First-principles data

Q: What does PET-OMat-S+D3(BJ) (machine-learned potential) give for a sheet of BiSb5Te9 (Cm) (2 layers)?
A: The cleaving energy is 0.4 J m⁻².

Task: estimate the r2SCAN result for Y2CoGe4 (Amm2).
Answer: crystallographic density Dx 6.53 g cm⁻³, cohesive energy Ec 4.72 eV/atom and density of states at the Fermi level 0.44 per eV per atom

Task: estimate the PBE result for BeAlNi2 (Fm-3m).
Answer: enthalpy of formation -0.5 eV/atom

Q: What does PET-OMat-S (machine-learned potential) give for hcp Sn (P63/mmc)?
A: The mean atomic volume is 28 A^3/atom.
In experiments on Sn (I41/amd), the volume is 27.05 Å³/atom (diffraction).

Q: What does PBEsol+DMFT at 600 K, paramagnetic give for dicobalt nitride (Co2N) (Pnnm) (double counting: following, kelvin: 600)?
A: The band gap of the paramagnetic state from DMFT is 0.0 eV, the ratio of the DMFT effective mass to the band mass is 1.6, the DMFT electronic specific heat coefficient per formula unit is 14.2 mJ/(mol K²), the largest long-lived local moment along one axis in paramagnetic DMFT is 0.3 Bohr magnetons and the largest DMFT instantaneous on-site magnetic moment (z component) is 1.56 Bohr magnetons.

Q: What does PBEsol give for zincblende gallium(III) phosphide (F-43m)?
A: The calculated band gap Eg is 1.5 eV.
In experiments on it, the band gap is 2.27 eV (zincblende, 300 K, indirect).

Task: estimate the PBEsol result for LaIn3 (Pm-3m) (uniaxial [110] strain of +4.5%) (remark: doubtful).
Answer: ⟨vF⟩ 5.721 10⁵ m/s and ΔE vs. the undeformed cell 12.56 meV atom⁻¹

Task: estimate the r2SCAN result for CsTaTe3 (Cmc21).
Answer: crystallographic density Dx 6.20 g cm⁻³, cohesive energy Ec 3.85 eV/atom and density of states at the Fermi level 0.263 per eV per atom

Task: estimate the PET-MAD-S 1.6 (machine-learned potential) result for WNbCSi (P3m1) (remark: without LO-TO splitting).
Answer: top zone-centre optical mode 651 cm⁻¹

Task: estimate the r2SCAN result for U2Ni3Be (P63/mmc).
Answer: crystallographic density Dx 13.15 g cm⁻³, decomposition energy ΔEd (compound minus competing phases) 85 meV atom⁻¹, cohesive energy Ec 5.05 eV/atom and density of states at the Fermi level 0.64 per eV per atom

Q: What does PBEsol give for L12 ScPt3 (Pm-3m)?
A: The C44 is 134.3 GPa, the ν_VRH is 0.294, the longitudinal sound speed in the polycrystalline material is 4.695 km s⁻¹, the shear sound speed (polycrystalline) is 2.537 km s⁻¹ and the Debye temperature derived from elastic moduli is 338.6 K.

Task: estimate the HSE06 result for Li3CuS2 (I-42d).
Answer: magnetic moment 0.0 μB/atom